First-principles data

Experimentally, YAg (Pm-3m) has a formation enthalpy of -53.6 kJ/mol. YAg in Cmcm was studied in DFT-r2SCAN, where its E_f equals -0.30 eV per atom.
Within DFT-r2SCAN, ZrTaCo4 in F-43m is found to have an E_f of -0.12 eV per atom.
CdHg2ZnS4 in P1 was studied in optB88-vdW (remark: doubtful: it includes the strain energy of another functional's geometry), where its E_f equals -0.64 eV per atom.
Within MACE-MPA-0 (machine-learned potential), Sc6SnPbS in P3m1 is found to have an E_f of -0.69 eV per atom.
Within SOGGA, Au6Pd in P4/mmm is found to have an E_f of 0.05 eV per atom.
Tl3P11 in Pbcn was studied in DFT-r2SCAN, where its E_f equals -0.02 eV per atom.
Cs2CeCl4F2 in C2/m was studied in r2SCAN+rVV10, where its E_f equals -2.84 eV per atom.
Within TM, Pb4Sb2O in I4mm is found to have an E_f of -0.27 eV per atom.
Within DFT-r2SCAN, Nb2WMn in P4/mmm is found to have an E_f of 0.03 eV per atom.
Within DFT-HSE06, Hf2MoAu in P4/mmm is found to have an E_f of -0.35 eV per atom.
Experiment gives GaSb (F-43m) a formation enthalpy of -41.8 kJ/mol, or -0.217 eV/atom (298 K). Within DFT-PBEsol, zinc-blende GaSb is found to have an E_f of -0.12 eV per atom.
Within r2SCAN+U, Li2Mo(PO4)2 in P-3 is found to have an E_f of -2.43 eV per atom.
Within DFT-PBEsol, Sc4As3Te in Cmmm is found to have an E_f of -1.39 eV per atom.
FeNiPt in Cm was studied in DFT-r2SCAN, where its E_f equals -0.21 eV per atom.
Within DFT-PBEsol, PdNi7 in R-3m is found to have an E_f of 0.06 eV per atom.
Na4Cu5O10 in C2/m was studied in DFT-r2SCAN, where its E_f equals -1.01 eV per atom.